Simulation summary

NbLi$_{7}$O$_{6}$(11-23) (space group No. 146), top layer Li, then 2 Li, from the bulk band edges | HSE | surface electron affinity 0.38 eV
AgMo$_{7}$ (space group No. 123) | WC | calculated E$_{g}$ 0.00 eV
AlGa$_{4}$Ir$_{5}$ (space group No. 123) | r²SCAN | L* 74 | color coordinate a* 1 | color parameter b* 4 | CIELAB chroma C* 4
FeTeO$_{3}$F (space group No. 14) | r2SCAN+U | magnitude of the Fe spin magnetic moment with spin-orbit coupling 3.99 μ_B
Pb$_{2}$Mn (space group No. 140), fixed MnSn$_{2}$ cell | DFT-LDA | average DOS within approximately ±0.4 eV of the Fermi level 0.673 states/eV per atom | spin polarization P close to the Fermi level -20.01 % | largest atomic spin magnetic moment 2.082 μ_B | magneto-crystalline anisotropy energy per atom (positive values indicate an easy axis) -0.174 meV per atom | magnetocrystalline anisotropy energy density (positive for an easy axis) -1.541 MJ/m³ | atomic orbital magnetic moment (most magnetic element) 0.058 μ_B
PuInNiO$_{6}$ (space group No. 163) | r2SCAN+U shifted to the HSE06 gap | static index of refraction (electronic only) 2.44 | ε$_{inf}$ 5.96 | optical constant n at 589 nm 2.70 | Δn(λ → ∞) 0.158 | birefringence at 589 nm 0.210 | direct absorption onset at α = 1 μm⁻¹ 2.52 eV
Fe$_{2}$LaCaGe$_{4}$ (space group No. 1) | r²SCAN | plasma energy 1.55 eV | Fermi velocity v$_{F}$ (rms) 2.05 ×10⁵ m/s | ρ$_{0λ}$ product 45.8 ×10⁻¹⁶ Ω m² | smallest principal plasma frequency 1.26 eV | largest principal value of ω$_{p}$ 1.77 eV | resistivity scaling figure of merit ρλ for the best axis 36.9 ×10⁻¹⁶ Ω m²
ZnPd$_{2}$Si (space group No. 4) | r²SCAN | heat of formation -0.53 eV/atom
P4/mbm YB4(001) on I41md NbP(001) | r2SCAN+rVV10 | closest atomic contact across the interface 1.87 Å
cuprous ferrite (CuFeO$_{2}$) (space group No. 194), moments alternating up-down-up-down | AM05+U (remark: doubtful: it relaxed to a cell whose proportions differ from the given one's by over 8%) | largest atomic spin magnetic moment 4.361 μ_B | total energy with respect to the ferromagnetically initialised state -5.934 meV per Fe atom [measured: CuFeO2 (delafosite, R-3m): ordered moment = 4.4 μB (for Fe)]
Np$_{3}$AgCs$_{2}$S$_{8}$ (space group No. 1) | r2SCAN+rVV10 | average electron effective mass 4.50 m_0
Ir$_{3}$Te$_{2}$Se$_{6}$ (space group No. 148) | r²SCAN | Fermi-level density of states 0.38 per eV per atom
zincblende manganese telluride(110) | r2SCAN+rVV10 | surface ionization energy 5.82 eV [measured: MnTe (P63mc): surface ionisation energy = 5 eV (film, UPS work function plus XPS valence-band maximum)]
Ti$_{3}$MnO$_{8}$ (space group No. 3) | r2SCAN+U | site magnetic moment (max.) 2.59 μ_B | net magnetization 0.00 T | magnetic energy difference ΔE = E$_{other}$ − E$_{FM}$ (lowest-energy other order) -5 meV per magnetic atom
GaInZnSe$_{3}$S (space group No. 1), T = 600 K | r2SCAN+rVV10 | intragrain lattice thermal conductivity along a for a grain size of 100 nm 1.7 W/m-K | b-axis lattice thermal conductivity of a single 100 nm grain 1.8 W/m-K | phonon thermal conductivity in the c direction inside one 100 nm grain 2.3 W/m-K
RhPt3In2 (space group Pmc21) | r²SCAN | spectral reflectance R(λ) at 450 nm 55 % | spectral reflectance R(λ) at 550 nm 59 % | spectral reflectance R(λ) at 633 nm 62 % | spectral reflectance R(λ) at 650 nm 62 %
VFrI$_{3}$ (space group No. 194) | r2SCAN+U+rVV10 | T$_{N}$ 26 K | magnetic ordering temperature in the mean-field approximation 244 K | Θ$_{CW}$ -252 K
C$_{7}$H$_{6}$S$_{4}$ (space group No. 14) | r2SCAN+rVV10 shifted to the HSE06 gap | refractive index at 589 nm in a direction 32° from the a axis 1.73 | n at 589 nm along the indicatrix axis 34° from the crystallographic c axis 2.23 | refractive index along the b axis at 589 nm 2.73
In$_{2}$CeNaI$_{6}$ (space group No. 146) | r2SCAN+U | VBM offset between the two spin channels 0.00 eV | opposite-spin conduction band edge above the CBM 0.89 eV
α-magnesium antimonide, Sb self-interstitial, under the most favorable growth conditions for the defect | r2SCAN+rVV10 with HSE06 band edges | formation energy for E$_{F}$ in the middle of the band gap 1.73 eV
YWN3 (space group C2/c), interstitial N | r2SCAN with HSE06 band edges (remark: further charges may be stable) | number of unpaired spins in charge state +3 0.00 | number of unpaired spins in charge state +1 0.00 | number of unpaired spins in charge state 0 1 | number of unpaired spins in charge state -1 0.00 | number of unpaired spins in charge state -3 0.00
Sc2VCo3 (space group R-3m) | r²SCAN | superconducting transition temperature for μ* = 0.10 0.12 K | superconducting transition temperature for μ* = 0.16 0.00 K
ZnMgBa$_{2}$Sb$_{4}$ (space group No. 119), recoil-free γ-ray resonance absorption by antimony-121 | r2SCAN+rVV10 | site-averaged isomer shift δ$_{IS}$ (rel. to InSb) -0.22 mm/s
Li$_{2}$Sr$_{4}$O$_{10}$ (space group No. 14) | r²SCAN | self-trapping energy for holes 1.47 eV | ε$_{STH}$ − ε$_{VBM}$ 3.06 eV